| Formula | Symmetry | Case | Method | Remark | Result | measured |
|---|---|---|---|---|---|---|
| AgSnO5P | C2/c, monoclinic | Cl(O), 4e site (0, 0.08, 0.25), in equilibrium with the decomposition products of the host | r2SCAN with HSE06 band edges | further charges may be stable | formation energy E$_{f}$ of the defect with charge -1 for a Fermi level at the top of the valence band 7.25 eV | - |
| 2H-SnS$_{2}$ | - | antimony atom occupying a tin lattice site, growth conditions giving the lowest defect formation energy | r2SCAN+rVV10 with HSE06 band edges | - | formation energy E$_{f}$ of the defect with charge +1 for a Fermi level at the top of the valence band -0.97 eV; formation energy E$_{f}$ of the defect with charge 0 for a Fermi level at the top of the valence band 0.47 eV; formation energy E$_{f}$ of the defect with charge -1 for a Fermi level at the top of the valence band 2.29 eV | - |
| NaGdTi2O6 | Pmn21 | - | r2SCAN shifted to the HSE06 gap | - | long-wavelength index of refraction 2.24; electronic dielectric constant 5.00; index of refraction at 589 nm 2.32; Δn (long-wavelength limit) 0.055; Δn(589 nm) 0.064; constringence 20 | - |
| cubic Laves phase NbCr$_{2}$ | - | - | revPBE+D3 | - | bulk modulus K 248 GPa | bulk modulus = 229.4 GPa (experiment quoted from Chu et al. 1995) |
| Y4RhSe3 | Cmmm | - | r²SCAN | - | wavelength of the reflectance dip 700 nm; minimum reflectance of the dip 18 % | - |
| HfTiRu | Amm2 | - | r²SCAN | - | reflectivity (450 nm) 55 %; reflectivity (550 nm) 56 %; reflectivity (633 nm) 58 %; reflectivity (650 nm) 58 % | - |
| CaBr2·6H2O | P321 | Se on Br's site, in the growth that favours it most | r2SCAN+rVV10 with HSE06 band edges | - | formation energy E$_{f}$ of the defect with charge +1 for a Fermi level at the top of the valence band -0.27 eV; formation energy E$_{f}$ of the defect with charge 0 for a Fermi level at the top of the valence band 1.21 eV; formation energy E$_{f}$ of the defect with charge -1 for a Fermi level at the top of the valence band 3.45 eV | - |
| CdIn$_{2}$Se$_{4}$ | I-42m | temperature: 300 | Boltzmann equation in PET-MAD, on a structure that the potential relaxed and DFT didn't | - | ratio of coherences' conductivity κ$_{C}$ to total lattice thermal conductivity at room temperature (Boltzmann equation, machine-learned force field) 1.79 %; 4-phonon scattering normalised by total scattering for heat-transporting modes at room temperature (phonon Boltzmann equation, MLFF) 12.9 %; phonon mean free path at 50% cumulative lattice thermal conductivity at room temperature (BTE, machine-learning potential) 54.7 nm; κ$_{L}$ along a at room temperature (MLIP, BTE) 4.50 W/(m K); κ$_{L}$ along b at room temperature (BTE, MLIP) 4.50 W/(m K); phonon thermal conductivity along the c axis at room temperature from the BTE with an ML potential 3.59 W/(m K) | - |